With HSE, we obtain for orthorhombic Cu3ClI2 [Imm2] a computed smallest valence-to-conduction band gap at the same k-point of 2.460 eV and a harmonic average of the effective mass of holes over crystal directions of 0.556 m_0.
With r²SCAN, we obtain for the rocksalt zinc oxide(110) surface (9.1 Å thick film) a computed smallest valence-to-conduction band gap at the same k-point of 0.456 eV. As measured, bulk ZnO (P63mc) has a band gap of 3.4 eV (298 K).
Calculations on rhombohedral CaSrO2 [R-3m] (biaxially strained by -1% in the (0001) plane) with r²SCAN+D3(BJ) yield a computed smallest valence-to-conduction band gap at the same k-point of 4.168 eV.
Calculations on orthorhombic carbon ditelluride [Cmce] with HSE06+D3 yield a computed smallest valence-to-conduction band gap at the same k-point of 1.693 eV.
With GW (G0W0@HSE06), we obtain for cubic Zn3HgS4 [P-43m] a computed smallest valence-to-conduction band gap at the same k-point of 2.668 eV.
With DSH, we obtain for tetragonal Ca3BaS4 [P4/mmm] (at a pressure of 2 GPa) a computed smallest valence-to-conduction band gap at the same k-point of 3.908 eV.
Calculations on Mg3SnSi2O8 [C2/m] with GW (G0W0@HSE06) yield a computed smallest valence-to-conduction band gap at the same k-point of 4.610 eV.
Calculations on monoclinic InSb3S2Te4 [Pm] (biaxially strained by +2% in the (001) plane) with HSE06+D3 yield a computed smallest valence-to-conduction band gap at the same k-point of 1.034 eV, an elastic strain energy of 4.837 meV per atom and an average of the two in-plane principal stresses (tension taken as positive) of 1.238 GPa.
With DFT-LDA, we obtain for the trigonal Al3InAs3Sb(11-20) surface [P3m1] (6.2 Å thick film) a computed smallest valence-to-conduction band gap at the same k-point of 0.830 eV.
With evGW0@r²SCAN, we obtain for triclinic C16H4Cl4N4 [P-1] a computed smallest valence-to-conduction band gap at the same k-point of 3.342 eV.
Calculations on rhombohedral Na4KF5 [R-3m] with r²SCAN yield a computed smallest valence-to-conduction band gap at the same k-point of 7.094 eV.
With DD-r²SCANH, we obtain for orthorhombic Al2PAsO8 [Cmmm] ([001]–[100] shear strain: +3.6%) a computed smallest valence-to-conduction band gap at the same k-point of 5.716 eV.
Calculations on tetragonal Al5NP4 [I-4] with HSE yield a computed smallest valence-to-conduction band gap at the same k-point of 2.235 eV.
Calculations on the (11-20) surface of Mg2Cd3Te5 [R3m] (6.9 Å film) with HSE yield a computed smallest valence-to-conduction band gap at the same k-point of 2.584 eV. In experiments on Cd0.6Mg0.4Te (alloy, F-43m), the band gap is 2.35 eV (film, 5 K).
With PBE0, we obtain for rhombohedral B5AlN4P2 [R3] (biaxially strained by +0.5% in the (0001) plane) a computed smallest valence-to-conduction band gap at the same k-point of 4.252 eV.
Calculations on orthorhombic RbCs3OI2 [Immm] (biaxially strained by +2% in the (001) plane) with HSE yield a computed smallest valence-to-conduction band gap at the same k-point of 2.030 eV, an elastic strain energy of 2.409 meV per atom and an average of the two in-plane principal stresses (tension taken as positive) of 0.408 GPa.
With r²SCAN+rVV10, we obtain for orthorhombic H5NCl2 [Imm2] ([010]–[001] shear strain: +5.4%) a computed smallest valence-to-conduction band gap at the same k-point of 5.983 eV.
With r²SCAN+D3(BJ)-ATM, we obtain for monoclinic BaSrO4 [C2] (in the SrCaO4 lattice) (remark: doubtful: this method may have relaxed the cell to another structure than the given one) a computed smallest valence-to-conduction band gap at the same k-point of 2.491 eV.
With GW (G0W0@r²SCAN), we obtain for trigonal GaBaPO [P3m1] a computed smallest valence-to-conduction band gap at the same k-point of 2.764 eV.
Calculations on orthorhombic SiSnO4 [Cmmm] with HSE yield a computed smallest valence-to-conduction band gap at the same k-point of 4.148 eV.
With HSE, we obtain for tetragonal CaRb2Cl2I2 [I4/mmm] a computed smallest valence-to-conduction band gap at the same k-point of 5.185 eV.
With HSE, we obtain for tetragonal Zn5S4Te [I-4m2] a computed smallest valence-to-conduction band gap at the same k-point of 2.139 eV and a harmonic average of the effective mass of holes over crystal directions of 0.467 m_0.
With HSE, we obtain for Ge2SnSiO8 [Pmmm] (-2% uniaxial strain along [001]) a computed smallest valence-to-conduction band gap at the same k-point of 3.735 eV.
With r²SCAN-L, we obtain for the monoclinic Mg2Si3O8(110) surface [C2/m] (14.2 Å thick film) a computed smallest valence-to-conduction band gap at the same k-point of 4.783 eV.